Calculated properties

Calculations on Ra2MoO3F4 (No. 9) with DFT-r2SCAN yield an electrons per atom (filled shells, Mo 4d) of 3.3, a band centre from the valence band top (filled shells, Mo 4d) of -3.58 eV, an electrons per atom (filled shells, O 2p) of 4.8, a band centre from the valence band top (filled shells, O 2p) of -1.74 eV, an electrons per atom (filled shells, F 2p) of 5.8 and a band centre from the valence band top (filled shells, F 2p) of -1.46 eV.

With DFT-r2SCAN, we obtain for a neutral V_Ti center in ordered Hf0.25Ti0.75O2 (No. 2) (Ti-rich chemical potentials, position 2i, (x, y, z) = (0.23, 0.79, 0.52)) a change of net moment of 0.0 μB.

Calculations on La5Au2Bi (No. 140) with DFT-r2SCAN (remark: metallic, and in good metals electrons carry most of the heat) yield a bulk over shear modulus of 3.09, a longitudinal sound speed of 2.89 km/s, a transverse sound speed of 1.37 km/s, a mean sound speed of 1.54 km/s, a Debye temperature of 145 K and a minimum lattice thermal conductivity of 0.31 W/(m K).

Calculations on V3Re5 (No. 123) with DFT-r2SCAN (remark: doubtful: two programs disagree under PBEsol) yield a reflectance at 589 nm of 51.26 %, an extinction coefficient at 589 nm of 2.696 and an extinction coefficient at 193 nm of 3.109.

Calculations on MnRhTiS4 (No. 8) (300 K) with DFT-r2SCAN (remark: metallic, and in good metals electrons carry most of the heat; the lattice part leaves out scattering by electrons, so may be too high) yield a lattice thermal conductivity within one 100 nm grain (a) of 1.3 W/(m K), a lattice thermal conductivity within one 100 nm grain (b) of 2.5 W/(m K) and a lattice thermal conductivity within one 100 nm grain (c) of 1.6 W/(m K).

Calculations on tetragonal zircon bismuth vanadate (No. 141) (biaxial ε∥ = +2.4%, (001) plane) with PBE0 yield a computed band gap of 4.71 eV.

With DFT-PBEsol, we obtain for CaPbSeO6 (No. 149) a shear modulus (Hill average) of 44.42 GPa, a Young's modulus (Hill average) of 115.8 GPa, an elastic constant C11 of 214.3 GPa, an elastic constant C12 of 115.9 GPa and an elastic constant C13 of 49.70 GPa.

With r2SCAN+rVV10, we obtain for SnPtS4 (No. 164) a computed band gap of 0.76 eV.

Experimentally, Ni3Ge (Pm-3m) has a C11 of 263 GPa (L12), a C12 of 143 GPa (single crystal) and a C44 of 103 GPa (L12). Calculations on L12 Ni3Ge with SevenNet-l3i5 (machine-learned potential) yield a shear modulus (Hill average) of 69.13 GPa, a Young's modulus (Hill average) of 184.7 GPa, an elastic constant C11 of 249.1 GPa, an elastic constant C12 of 156.8 GPa, an elastic constant C44 of 90.63 GPa and a Poisson's ratio (Hill average) of 0.336.

With r2SCAN+U, we obtain for manganese tellurite (MnTeO3) (No. 62) a rms displacement at 298 K (O, a) of 0.097 Å, a rms displacement at 298 K (O, b) of 0.093 Å and a rms displacement at 298 K (O, c) of 0.091 Å.

Calculations on a KTaO3/CaSnO3 heterostructure on a (001) KTaO3 substrate with a dielectric-dependent hybrid+SOC yield a hole barrier from the first layer into the second of 0.617 eV, a computed first layer's gap of 3.775 eV and a computed second layer's gap of 4.827 eV.

With DFT (LDA), we obtain for rock salt zinc oxide (+1.5% strain applied along the [001] axis) an energy relative to the unstrained cell of 0.920 meV/atom and a uniaxial stress, positive in tension of 2.187 GPa.